Computed values

crystal; symmetry; case; theory; remark; result; measured
InAl4Sb5(1 0 0) surface; I-4; 9.8 Å thick film; HISS+SOC; -; surface IP 5.06 eV; -
KBaYSi2O7; P21/c; -; r²SCAN; -; "number of electrons in occupied 3p states per Si atom 0.9; mean energy of the filled silicon 3p states measured from the valence band edge -3.55 eV; number of electrons in occupied 2p states per O atom 5.2; mean energy of the filled oxygen 2p states measured from the valence band edge -1.92 eV"; -
PtInGa2; Cmcm; -; r²SCAN; -; "G 42.7 GPa; Young's modulus 113 GPa; ν 0.33; density ρ 10.3 g/cm^3; hydrostatic bulk modulus 108 GPa; universal anisotropy index A^U 1.2"; -
CdSnF6; R-3; electrons; r2SCAN+SOC; -; "900 K Seebeck coefficient when doped to 1e+18 carriers per cubic centimeter -555 μV K⁻¹; 900 K Seebeck coefficient when doped to 1e+19 carriers per cubic centimeter -358 μV K⁻¹; 900 K Seebeck coefficient when doped to 1e+20 carriers per cubic centimeter -172 μV K⁻¹"; -
P4/nmm ZrSiSe(001)/Pnma Cs2S(100) junction; -; -; r2SCAN+rVV10; -; "minimum interfacial distance 3.82 Å; interface dipole potential 3.00 eV"; -
CaLa2CoO6; R-3; Sr-for-La substitution (SrLa), sublattice concentration 1/8; r²SCAN; -; "DOS near EF (about ±0.4 eV) 0.236 states/eV per atom; spin polarisation in the vicinity of the Fermi level -91.64 %; total spin magnetic moment of the cell 5 μ_B; largest atomic spin magnetic moment 1.255 μ_B"; -
TiTa2Nb3; C2/m; -; r²SCAN; -; "reflectivity for light of wavelength 450 nm 50 %; reflectivity for light of wavelength 550 nm 46 %; reflectivity for light of wavelength 633 nm 55 %; reflectivity for light of wavelength 650 nm 59 %"; -
Rb2ReOCl5; I4mm; -; r2SCAN+rVV10; -; atomic volume 25.8 Å^3/atom; -
Zr2B; C2/m; -; r²SCAN; -; "width of the hyperbolic frequency range 0.00 eV; average interband ε₂ between 800 and 2500 nm 45"; -
cristobalite-like boron orthophosphate; -; at the r2SCAN geometry; DD-RSH-CAM; -; calculated minimum direct band gap 12.68 eV; -
P63/mmc Mo2GaC(0001) on 4H SiC(0001)A; -; -; r2SCAN+rVV10; this method failed a lab check: work of separation; interface separation energy 5.28 J/m^2; -
CsNiAsO4; R-3; -; r2SCAN+U; -; "Néel temperature 13 K; magnetic transition temperature from mean-field theory (MFT) 29 K; Curie-Weiss temperature θCW -8.0 K; width of the magnon spectrum 9.7 meV; highest magnon speed 3.9 km/s"; -
SbCl3 (antimonous chloride); Pnma; -; r2SCAN+rVV10; -; "mean Bader effective charge QB of Sb 1.68 e; mean Bader effective charge QB of Cl -0.56 e"; -
TaO(PO4); Pnma; -; HSE06; -; atomic volume 14.6 Å^3/atom; TaO(PO4) (P21/c): volume 14.08 Å³/atom (diffraction)
CaYCuS3; Cmcm; -; r²SCAN; has imaginary modes; "softest phonon mode frequency (negative if unstable) -31 cm^-1; highest lattice vibrational frequency 334 cm^-1; ωLO,max at Γ 334 cm^-1"; -
Sr3As4; Fdd2; C-for-As substitution (CAs), site multiplicity 16, Wyckoff letter b, coordinates 0.09, 0.5, 0.0; r2SCAN+rVV10 with HSE06 band edges; -; PL FWHM (300 K, hole capture, initial charge -1) 0.33 eV; -
beta-cristobalite silicon(IV) oxide; I-42d; -; HSE06+BSE; -; "electron–hole binding energy of the lowest direct excitonic state 1.295 eV; BSE refractive index at 589 nm 1.524"; "SiO2 (amorphous): refractive index 1.458 (visible); SiO2 (α-quartz, P3121): exciton binding energy 0.6 eV (single crystal, approximate, absorption edge minus first exciton peak)"
Ag2ZrF6; P42/mnm; -; r2SCAN shifted to the HSE06 gap; -; "static index of refraction (electronic only) 1.55; high-frequency dielectric constant 2.40; 589 nm refractive index 1.56; long-wavelength birefringence 0.015; double refraction for 589 nm light 0.016; V-number 55"; -
MnGaAlSe4; I-4; -; r2SCAN+rVV10; -; maximum sphere-projected spin moment 4.29 μ_B; -
Sn4SiGe3; R3m; -; HSE06; -; DOS near EF (about ±0.2 eV) 0.049 states/eV per atom; -
K2NaAlO3; Cmme; at 600 K; r²SCAN; -; "intragranular κ_lat along the a axis (grain size 100 nm) 2.7 W/m-K; κL along b in a single 100 nm grain 1.4 W/m-K; lattice thermal conductivity along the c axis within a single 100 nm grain 1.4 W/m-K"; -
In4S3; C2/m; -; HSE06; -; calculated minimum direct band gap 1.21 eV; -
Ba2Nb2TeO10; Pbca; Ba interstitial migration, ion charge: 2, path: the easiest; HSE06 on a learned potential's paths; -; diffusion barrier 1.23 eV; -
monoclinic zirconium(IV) oxide; -; complex formed by a Ta-for-Zr substitution and interstitial O (Ta_Zr–O_i); HSE06; -; "total spin moment for q = +2 1 μ_B; total spin moment for q = -1 0 μ_B"; -